[measured] LiNbO3 (rhombohedral ferroelectric, R3c, hexagonal axes, 30 atoms per cell, hexagonal setting, powder X-ray diffraction): cell volume V = 318.9 Å³, or 10.63 Å³ per atom
[measured] UCu2Ge2 (ThCr2Si2 type, I4/mmm, Z = 2): cell volume V = 168.1 Å³, or 16.81 Å³ per atom
[measured] N (α, cubic, Pa-3, 8 atoms per cell, 4.2 K): cell volume V = 179.8 Å³, or 22.47 Å³ per atom
[measured] LiYbF4 (I41/a, 24 atoms per cell, 10 K, neutron powder diffraction): cell volume V = 279.2 Å³, or 11.63 Å³ per atom
[measured] K6HgSe4 (hexagonal, P63mc, Z = 2): cell volume V = 732.7 Å³, or 33.31 Å³ per atom
[measured] LaBe13 (NaZn13 type, Fm-3c, 112 atoms per cell): cell volume V = 1141 Å³, or 10.19 Å³ per atom
[measured] H12C2SO4 (P21/c, 76 atoms per cell, 195 K, diffraction): cell volume V = 710.2 Å³, or 9.34 Å³ per atom
[measured] Fe12Zr2P7 (P-6, 21 atoms per cell, single crystal): cell volume V = 252 Å³, or 12.00 Å³ per atom